1. CrRhGeO6 (P42nm): r2SCAN+U phonon entropy at 50 K 2.7 J/(mol K), phonon entropy at 100 K 18.9 J/(mol K), phonon entropy at 200 K 72.0 J/(mol K), phonon entropy at 298 K 126.0 J/(mol K), phonon entropy at 600 K 253.8 J/(mol K), phonon entropy at 1000 K 361.8 J/(mol K)
2. trigonal BaZn₃B₂O₆F₂ (P-3, trigonal): r²SCAN phonon entropy at 50 K 24 J/(mol K), phonon entropy at 100 K 84 J/(mol K), phonon entropy at 200 K 199 J/(mol K), phonon entropy at 298 K 290 J/(mol K), phonon entropy at 600 K 487 J/(mol K), phonon entropy at 1000 K 651 J/(mol K)
3. cubic Y(BH₄)₃ (yttrium borohydride) (Fm-3c, cubic): r²SCAN phonon entropy at 50 K 8 J/(mol K), phonon entropy at 100 K 34 J/(mol K), phonon entropy at 200 K 90 J/(mol K), phonon entropy at 298 K 141 J/(mol K), phonon entropy at 600 K 275 J/(mol K), phonon entropy at 1000 K 414 J/(mol K)
4. rhombohedral Ga₂(SeO₄)₃ (gallium selenate) (R-3, rhombohedral): r²SCAN phonon entropy at 50 K 26 J/(mol K), phonon entropy at 100 K 87 J/(mol K), phonon entropy at 200 K 216 J/(mol K), phonon entropy at 298 K 325 J/(mol K), phonon entropy at 600 K 566 J/(mol K), phonon entropy at 1000 K 768 J/(mol K)
5. monoclinic FeMgP₄O₁₂ (C2/c, monoclinic): r2SCAN+U phonon entropy at 50 K 16 J/(mol K), phonon entropy at 100 K 63 J/(mol K), phonon entropy at 200 K 175 J/(mol K), phonon entropy at 298 K 274 J/(mol K), phonon entropy at 600 K 508 J/(mol K), phonon entropy at 1000 K 713 J/(mol K)
6. tetragonal FeTa₄P (P4/mcc, tetragonal): r²SCAN phonon entropy at 50 K 18.6 J/(mol K), phonon entropy at 100 K 66.0 J/(mol K), phonon entropy at 200 K 144.6 J/(mol K), phonon entropy at 298 K 198.6 J/(mol K), phonon entropy at 600 K 299.4 J/(mol K), phonon entropy at 1000 K 375.0 J/(mol K)
7. orthorhombic ScHoS₃ (Pnma, orthorhombic): r²SCAN phonon entropy at 50 K 16.0 J/(mol K), phonon entropy at 100 K 47.5 J/(mol K), phonon entropy at 200 K 106.5 J/(mol K), phonon entropy at 298 K 150.0 J/(mol K), phonon entropy at 600 K 233.0 J/(mol K), phonon entropy at 1000 K 295.5 J/(mol K)
8. monoclinic Rh₂FeSe₄ (C2/m, monoclinic): r²SCAN phonon entropy at 50 K 22.4 J/(mol K), phonon entropy at 100 K 78.4 J/(mol K), phonon entropy at 200 K 173.6 J/(mol K), phonon entropy at 298 K 237.3 J/(mol K), phonon entropy at 600 K 355.6 J/(mol K), phonon entropy at 1000 K 444.5 J/(mol K)
9. orthorhombic TeF₄ (tellurium tetrafluoride) (P2₁2₁2₁, orthorhombic): r2SCAN+rVV10 phonon entropy at 50 K 18.5 J/(mol K), phonon entropy at 100 K 48.0 J/(mol K), phonon entropy at 200 K 98.5 J/(mol K), phonon entropy at 298 K 137.5 J/(mol K), phonon entropy at 600 K 216.0 J/(mol K), phonon entropy at 1000 K 277.5 J/(mol K)
10. orthorhombic Ga₂Sr₂O₅ (Pbca, orthorhombic): r²SCAN phonon entropy at 50 K 15.3 J/(mol K), phonon entropy at 100 K 56.7 J/(mol K), phonon entropy at 200 K 137.7 J/(mol K), phonon entropy at 298 K 203.4 J/(mol K), phonon entropy at 600 K 342.0 J/(mol K), phonon entropy at 1000 K 451.8 J/(mol K)
11. orthorhombic cesium perchlorate (CsClO4): r²SCAN phonon entropy at 50 K 42.0 J/(mol K), phonon entropy at 100 K 85.2 J/(mol K), phonon entropy at 200 K 138.6 J/(mol K), phonon entropy at 298 K 176.4 J/(mol K), phonon entropy at 600 K 258.0 J/(mol K), phonon entropy at 1000 K 328.2 J/(mol K); vs lab value: standard entropy 175.1 J/(mol K) (298.15 K, evaluated compilation)
12. triclinic VO₂ (vanadium dioxide) (P-1, triclinic): r2SCAN+U phonon entropy at 50 K 1.8 J/(mol K), phonon entropy at 100 K 9.3 J/(mol K), phonon entropy at 200 K 29.4 J/(mol K), phonon entropy at 298 K 48.6 J/(mol K), phonon entropy at 600 K 92.1 J/(mol K), phonon entropy at 1000 K 128.1 J/(mol K); vs lab value: V2O4 (P21/c): standard entropy 24.65 cal/(mol K) (298 K)
13. orthorhombic CrLaOS₂ (Pnma, orthorhombic): r²SCAN phonon entropy at 50 K 8.0 J/(mol K), phonon entropy at 100 K 32.0 J/(mol K), phonon entropy at 200 K 84.0 J/(mol K), phonon entropy at 298 K 124.5 J/(mol K), phonon entropy at 600 K 205.5 J/(mol K), phonon entropy at 1000 K 267.5 J/(mol K)
14. monoclinic La₂O₆Se (C2/c, monoclinic): r²SCAN phonon entropy at 50 K 16.2 J/(mol K), phonon entropy at 100 K 57.6 J/(mol K), phonon entropy at 200 K 138.6 J/(mol K), phonon entropy at 298 K 202.5 J/(mol K), phonon entropy at 600 K 337.5 J/(mol K), phonon entropy at 1000 K 446.4 J/(mol K)
15. hexagonal GaInZn₄O₇ (P6₃/mmc, hexagonal): r²SCAN phonon entropy at 50 K 18 J/(mol K), phonon entropy at 100 K 68 J/(mol K), phonon entropy at 200 K 176 J/(mol K), phonon entropy at 298 K 268 J/(mol K), phonon entropy at 600 K 465 J/(mol K), phonon entropy at 1000 K 625 J/(mol K)
16. orthorhombic ScMgCuSe₃ (Cmcm, orthorhombic): r²SCAN phonon entropy at 50 K 27.6 J/(mol K), phonon entropy at 100 K 83.4 J/(mol K), phonon entropy at 200 K 168.6 J/(mol K), phonon entropy at 298 K 224.4 J/(mol K), phonon entropy at 600 K 326.4 J/(mol K), phonon entropy at 1000 K 402.6 J/(mol K)
17. orthorhombic Ti₂GeSi₃ (C222₁, orthorhombic): r²SCAN phonon entropy at 50 K 4.2 J/(mol K), phonon entropy at 100 K 27.6 J/(mol K), phonon entropy at 200 K 88.2 J/(mol K), phonon entropy at 298 K 137.4 J/(mol K), phonon entropy at 600 K 234.6 J/(mol K), phonon entropy at 1000 K 309.6 J/(mol K)
18. monoclinic EuKSiS₄ (P2₁, monoclinic): r²SCAN phonon entropy at 50 K 30.1 J/(mol K), phonon entropy at 100 K 82.6 J/(mol K), phonon entropy at 200 K 166.6 J/(mol K), phonon entropy at 298 K 226.1 J/(mol K), phonon entropy at 600 K 340.9 J/(mol K), phonon entropy at 1000 K 428.4 J/(mol K)
19. SrAl12O19 (P63mc): r²SCAN phonon entropy at 50 K 10 J/(mol K), phonon entropy at 100 K 48 J/(mol K), phonon entropy at 200 K 205 J/(mol K), phonon entropy at 298 K 378 J/(mol K), phonon entropy at 600 K 813 J/(mol K), phonon entropy at 1000 K 1190 J/(mol K)
20. rhombohedral RhY₆O₁₂ (R-3, rhombohedral): r²SCAN phonon entropy at 50 K 19 J/(mol K), phonon entropy at 100 K 87 J/(mol K), phonon entropy at 200 K 245 J/(mol K), phonon entropy at 298 K 382 J/(mol K), phonon entropy at 600 K 673 J/(mol K), phonon entropy at 1000 K 906 J/(mol K)
21. monoclinic MgCrO₄ (magnesium chromate) (C2/m, monoclinic): r²SCAN phonon entropy at 50 K 7.8 J/(mol K), phonon entropy at 100 K 27.6 J/(mol K), phonon entropy at 200 K 72.0 J/(mol K), phonon entropy at 298 K 109.8 J/(mol K), phonon entropy at 600 K 194.4 J/(mol K), phonon entropy at 1000 K 265.8 J/(mol K)
22. monoclinic CuCr₃P₄O₁₆ (Pm, monoclinic): r2SCAN+U phonon entropy at 50 K 10 J/(mol K), phonon entropy at 100 K 60 J/(mol K), phonon entropy at 200 K 199 J/(mol K), phonon entropy at 298 K 331 J/(mol K), phonon entropy at 600 K 650 J/(mol K), phonon entropy at 1000 K 929 J/(mol K)
23. 3R-copper aluminum oxide (CuAlO2): r²SCAN phonon entropy at 50 K 3.6 J/(mol K), phonon entropy at 100 K 14.8 J/(mol K), phonon entropy at 200 K 40.0 J/(mol K), phonon entropy at 298 K 64.4 J/(mol K), phonon entropy at 600 K 121.6 J/(mol K), phonon entropy at 1000 K 169.2 J/(mol K); vs lab value: standard entropy 16 cal/(mol K) (298 K)
24. orthorhombic CrInMnS₄ (Imma, orthorhombic): r²SCAN phonon entropy at 50 K 15.4 J/(mol K), phonon entropy at 100 K 54.6 J/(mol K), phonon entropy at 200 K 134.4 J/(mol K), phonon entropy at 298 K 194.6 J/(mol K), phonon entropy at 600 K 310.1 J/(mol K), phonon entropy at 1000 K 397.6 J/(mol K)